DFT results

RbGa₂Al₅O₂N₆ (Cmc2₁) by r²SCAN+rVV10 => calculated electronic band gap 3.26 eV
InAl2GaAsPSb2 (P1), 1 + 1 superlattice by HSE06 => calculated electronic band gap 1.66 eV
Ge7Si2C3 (P3m1) by PBEsol => calculated electronic band gap 0.00 eV
yttrium molybdenum oxide YMoO₃ (Pnma), (100) surface plane, t_film = 11.8 Å by HSE06 (remark: not the ground state) => calculated electronic band gap 1.21 eV
KSbS2 (C2/c) by HSE06 => calculated electronic band gap 2.21 eV [observed: band gap 1.67 eV (polycrystal, 300 K, database entry flagged as not calculated)]
CoSbS (Pbca) by G0W0 with spin-orbit coupling => calculated electronic band gap 0.88 eV [observed: band gap 0.69 eV (polycrystal, Arrhenius slope of the intrinsic resistivity above 700 K)]
Ba₂ErPO₆ (Fm3̄m), +1.6% uniaxial strain parallel to [110] by OFR2 => calculated electronic band gap 1.23 eV
calcium palladium gallium germanide Ca₂Pd₃GaGe₄ (P4̄m2) by r2SCAN => calculated electronic band gap 0.00 eV
KEuMo2O8 (P-1) by HSE06 => calculated electronic band gap 2.96 eV
KNa₂LiFe₂Ti₂Si₈O₂₄ (Cc) by HSE06 => calculated electronic band gap 2.53 eV
CaAu2O4 (I41/a), start: r²SCAN by GW (G₀W₀@r²SCAN) => calculated electronic band gap 3.40 eV
Ga₆N₂P₃As (Cm) by HSE06 => calculated electronic band gap 0.37 eV
barium thulium rhenium oxide Ba₂TmReO₆ (Fm3̄m) by HSE06 (remark: 4f levels left out) => calculated electronic band gap 0.38 eV
Nb-V-Rh compound Nb₂VRh (P4/mmm), (001) biaxial strain, ε = +1.5% by revTPSS => calculated electronic band gap 0.00 eV
Rb2AgRhCl6 (Fm-3m) by OFR2 => calculated electronic band gap 0.72 eV
PaSBr₃ (C2/m) by HSE06 => calculated electronic band gap 2.64 eV
La-Y-In compound La₃YIn₂ (Pmc2₁) by r2SCAN => calculated electronic band gap 0.00 eV
MoWBC₂ (Imm2), superlattice with a 1 + 1 repeat by r2SCAN => calculated electronic band gap 0.00 eV
silver gallium diselenide (R3̄m), fixed AgAlSe₂ cell by PBEsol => calculated electronic band gap 0.00 eV [observed: unstrained AgGaSe2 (I-42d): band gap 1.83 eV]
lithium plutonium oxide Li₃PuO₄ (I4/mmm) by HSE06 => calculated electronic band gap 2.79 eV
Ba2Bi2O7 (Imma) by G0W0 with spin-orbit coupling => calculated electronic band gap 1.73 eV
BaAu₂SiS₃Se (C2), ordered, space group C2, 40% unlike pairs by HSE06 => calculated electronic band gap 1.87 eV
Bi2SbSe3 (P-3m1) by HSE06 => calculated electronic band gap 0.00 eV
strontium aluminum phosphide Sr₃AlP₃ (Pnma) by HSE06 => calculated electronic band gap 1.39 eV
Zn-Cu compound Zn₂Cu (P4/nmm), fixed Ag₂Cu cell by WC => calculated electronic band gap 0.00 eV
strontium beryllium oxide SrBe₃O₄ (P6̄2c) by r²SCANh => calculated electronic band gap 5.48 eV
Au-Cu-Al compound Au₂CuAl (Cmmm), fixed Pd₂CuAl cell by HSE06 => calculated electronic band gap 0.00 eV
La2Ir2O7 (Imma) by r2SCAN => calculated electronic band gap 0.00 eV
Ni-Al compound Ni₅Al₃ (Cmmm), (100) biaxial strain, ε = -1% by HSE06 => calculated electronic band gap 0.00 eV
tetragonal lead titanium oxide (P4mm) by r2SCAN (remark: doubtful: it relaxed to a cell whose proportions differ from the given one's by over 8%) => calculated electronic band gap 2.12 eV
Sc-Mg-Zn-Al compound ScMgZnAl (F4̄3m) by HSE06 => calculated electronic band gap 0.00 eV
Cs2PdI6 (Fm-3m) by rSCAN => calculated electronic band gap 0.15 eV